DFT results

SrLu2O4 (Pnma), site: Sr by an estimate of Ce³⁺'s light (PBEsol ΔSCF and a learned potential's force constants, scaled to measurement) => estimated Eem (Ce³⁺, 5d→4f) 2.63 eV